First-principles data

LaSnSbO6 (R3, No. 146) by DFT-HSE06 → calculated bandgap energy 3.1 eV
2H-SiC (P63mc), +1% uniaxial strain along [0001] by GFN1-xTB (tight binding) → calculated bandgap energy 2.6 eV [experiment: unstrained SiC (2H, P63mc): band gap 3.3 eV (indirect)]
Mg3Zn3N4 (Pmc21, No. 26) by DFT-HSE06 → calculated bandgap energy 1.3 eV
Ba2Sr2BiSb (Imm2, No. 44) by DFT-PBEsol → calculated bandgap energy 0.0 eV
copper iron disulfide (CuFeS2) (P-4m2, No. 115) by DFT-HSE06 → calculated bandgap energy 1.5 eV [experiment: CuFeS2 (chalcopyrite, I-42d): band gap 0.53 eV]
YScAl (Pnma) by DFT-r2SCAN → calculated bandgap energy 0.0 eV
fcc calcium metal (Fm-3m, No. 225), biaxially strained by +1% in the (111) plane by DFT-r2SCAN → calculated bandgap energy 0.0 eV [experiment: unstrained Ca (fcc, Fm-3m): band gap 0 eV (a metal, no gap)]
Sc2GaN3 (P-3m1) by WC → calculated bandgap energy 0.8 eV
TaRuSb (F-43m, No. 216), using the ZrRuSb cell parameters by DFT (LDA) → calculated bandgap energy 0.6 eV
BePdF4 (I-4, No. 82) by DFT-r2SCAN → calculated bandgap energy 1.7 eV
gold (Au) by SCAN → calculated bandgap energy 0.0 eV [experiment: band gap 0 eV (a metal, no gap)]
Ac2MgHfO6 (P21/c) by DFT-HSE06 → calculated bandgap energy 5.5 eV
AgMnCl3 (R32, No. 155) by DFT-HSE06 → calculated bandgap energy 4.0 eV
Tb2(O2)3 (R-3c) by DFT-HSE06 (remark: 4f levels left out) → calculated bandgap energy 5.7 eV
B3N2As (I-4m2, No. 119) by DFT-HSE06 → calculated bandgap energy 1.6 eV
HfO2 (P63/mmc) by DFT-r2SCAN → calculated bandgap energy 5.5 eV [experiment: HfO2 (phase not stated): band gap 5.78 eV]
Cd3SnSe4 (P4/mmm, No. 123) by DFT-PBE → calculated bandgap energy 0.0 eV
BaFCl (P4/nmm), -1.5% biaxial strain in the (100) plane, other dimensions held by HSE06@PBE → calculated bandgap energy 6.8 eV
fluorite calcium difluoride, biaxially strained by +3% in the (001) plane by GW (G0W0@PBEsol) → calculated bandgap energy 10.2 eV [experiment: unstrained CaF2 (Fm-3m): band gap 12.0 eV (approximate value)]
RbNa(NO3)2 (C2, No. 5) by DFT-HSE06 → calculated bandgap energy 4.9 eV
dipotassium sulfide (K2S) (Fm-3m, No. 225) by DFT-HSE06 → calculated bandgap energy 3.3 eV
GdBi2O4Br (P4/mmm) by DFT-HSE06 → calculated bandgap energy 2.3 eV
dilithium telluride (Li2Te) (P-43m, No. 215) by DFT-HSE06 → calculated bandgap energy 3.0 eV
CuBiO3 (R-3c, No. 167) by DFT-PBE → calculated bandgap energy 0.0 eV